Compound  Symmetry  System  Theory  Remark  Result  measured
Ar(110) on YFeO₃(100)  -  -  r2SCAN+rVV10  -  W_sep 0.17 J m-2; shortest nearest-neighbor distance across the interface 3.23 angstrom; dipole-induced potential shift at the interface -0.44 eV  -
monoclinic Tl₂ScPuS₄  P2/m  -  r2SCAN+rVV10  -  minimum scandium–sulfur bond distance d_min 2.61 angstrom; minimum plutonium–sulfur bond distance d_min 2.77 angstrom; minimum thallium–sulfur bond distance d_min 3.14 angstrom  -
GaAlSb2  I-42d  -  HSE06+SOC  -  relaxation-time-normalized electrical conductivity of the undoped crystal parallel to the a axis at 600 K 4.8e-05 ×10¹⁸ per Ω m s; relaxation-time-normalized electrical conductivity of the undoped crystal parallel to the a axis at 900 K 0.0053 ×10¹⁸ per Ω m s; intrinsic σ/τ along c at 600 K 4.4e-05 ×10¹⁸ per Ω m s; intrinsic σ/τ along c at 900 K 0.0049 ×10¹⁸ per Ω m s  -
tetragonal Ra₂ZnF₆  I4/mmm  -  r2SCAN  -  me* (∥ ab) 0.48 m_e; electron effective mass me* along the c direction 0.54 m_e  -
orthorhombic selenium dioxide  Pmc2₁  (100) in-plane biaxial strain of -0.75%  rev-vdW-DF2  doubtful: it relaxed to a cell whose proportions differ from the given one's by over 8%  average volume per atom 14.0 Å^3/atom  unstrained SeO2 (P42/mbc): volume = 14.58 Å³/atom (139 K, diffraction)
tetragonal SrIr₂Zn₂B  P4/mmm  -  r2SCAN  -  elastic constant C11 346 GPa; elastic constant C12 82.1 GPa; elastic constant C13 48.0 GPa; elastic constant C33 186 GPa; elastic constant C44 58.9 GPa; elastic constant C66 86.1 GPa  -
triclinic Ba₇Bi₂Te₄  P1  -  r2SCAN+rVV10  -  shear modulus G 16 GPa; Young modulus 41 GPa  -
rhombohedral PbInCl₃  R-3  -  HSE06  -  computed minimum direct band gap 3.26 eV; computed band gap including spin-orbit coupling 2.61 eV; computed smallest same-k valence-to-conduction gap with SOC 2.84 eV  -
half-Heusler LiCdP  -  r²SCAN-relaxed geometry  TASK  -  computed electronic band gap 1.87 eV  band gap = 1.3 eV (half-Heusler)
double perovskite NaLa₂IrO₆  -  -  r2SCAN  -  average QTAIM charge of Na 0.86 e; average QTAIM charge of La 2.17 e; average QTAIM charge of Ir 1.99 e; average QTAIM charge of O -1.20 e  -
Ge2Sb2Se5  P-3m1  holes  r2SCAN+SOC  The undoped crystal's own electrons and holes change the coefficient by 10 μV/K or more up to 10¹⁸ per cm³ at 600 K and up to 10¹⁹ at 900 K, and the second set's often at heavier doping and lower temperature too. Those values hang on the gap, and on giving electrons and holes the same relaxation time. r2SCAN usually makes a gap too narrow. HSE06 gives these bands a gap of 0.38 eV  max. power factor/τ (Seebeck magnitude ≥ 100 μV/K, T = 300 K) 15 ×10¹⁰ W/(m K² s)  -
orthorhombic Sc₄O₃N₂  Cmcm  -  r2SCAN  -  computed electronic band gap 1.36 eV  -
In8SbAs7  F-43m  -  r2SCAN+rVV10  -  heat capacity per unit mass at room temperature 0.244 J g⁻¹ K⁻¹  -
tetragonal BaCrC  P4/nmm  -  r2SCAN+rVV10  -  maximum local spin magnetic moment μ_spin within a sphere 1.90 μ_B  -
orthorhombic Ca₂Co₅C₄  Fmmm  -  r2SCAN  -  bare conduction-electron plasma energy Ep 3.12 eV; unscreened plasma energy (minimum over polarisation directions) 2.35 eV; lowest plasmon energy 12.03 eV; solar absorptance αs (opaque) 51 %; daylight transmittance of a 10 nm film 26 %; hyperbolic window width 0.00 eV  -
triclinic zinc pyrophosphate  P-1  -  r2SCAN  -  me* (DOS) 0.44 m_e; effective density of states for electrons at room temperature 7.3e+18 cm^-3; splitting between the lowest and second-lowest conduction bands 3.12 eV; effective hole mass 1.6 m_e; hole density-of-states effective mass 2.1 m_e; valence-band effective DOS at room temperature 7.5e+19 cm^-3  -
tetragonal GaAl₄N₅  I4/m  +1.5% axial strain in the [001] direction  PBEsol  -  frequency of the lowest Γ-point optical mode (negative values denote imaginary frequencies) 239.1 cm^-1; mean phonon thermal conductivity κph at a temperature of 300 K 24.90 W/m-K; phonon thermal conductivity κph in the plane normal to c at room temperature 25.71 W/m-K; κph ∥ c at room temperature 23.29 W/m-K; isotropic average of the lattice thermal conductivity tensor at room temperature in the absence of isotopic disorder 25.04 W/m-K  -
TlBiS2  R-3m  -  optB88-vdW  -  ΔHf -0.50 eV/atom  -
hexagonal Pa(SO₄)₃  P6₃/m  -  r2SCAN  -  Fermi-level density of states g(EF) in the presence of SOC 0.48 per eV per atom  -
orthorhombic Sc₂PdZn₃  Fmmm  -  r2SCAN  -  nearest-neighbour spacing d(Zn–Zn) 2.49 angstrom; minimum palladium–zinc bond distance d_min 2.56 angstrom; minimum scandium–palladium bond distance d_min 2.93 angstrom  -
monoclinic Ba₂Bi₂O₅  P2₁/c  n-type carriers  r2SCAN+SOC  -  Seebeck coefficient at 900 K and a carrier concentration of 1e+18 cm⁻³ -584 μV/K; Seebeck coefficient at 900 K and a carrier concentration of 1e+19 cm⁻³ -386 μV/K; Seebeck coefficient at 900 K and a carrier concentration of 1e+20 cm⁻³ -199 μV/K; Seebeck coefficient at 900 K and a carrier concentration of 1e+21 cm⁻³ -58 μV/K  -
orthorhombic SrCuScS₃  Cmcm  -  r2SCAN+SOC  The undoped crystal's own electrons and holes change the coefficient by 10 μV/K or more up to 10¹⁸ per cm³ at 900 K, and the second set's often at heavier doping and lower temperature too. Those values hang on the gap, and on giving electrons and holes the same relaxation time. r2SCAN usually makes a gap too narrow  Seebeck coefficient S of the undoped material at 600 K -99 μV/K; Seebeck coefficient S of the undoped material at 900 K -105 μV/K  -
orthorhombic Rb₂ZnSi₂O₆  C222₁  -  r2SCAN shifted to the HSE06 gap  -  n(0) 1.60; high-frequency dielectric constant 2.57; refractive index n (λ = 589 nm) 1.61; Δn (long-wavelength limit) 0.009; double refraction for 589 nm light 0.009; Abbe number Vd 68  -
monoclinic Na₃BP₂  P2₁/c  B-on-P antisite (B_P), at (0.45, 0.06, 0.73) on a 4e lattice site  r2SCAN with HSE06 band edges  -  (-/2-) defect level above the top of the valence band 2.18 eV; (-/2-) defect level below the bottom of the conduction band 0.43 eV  -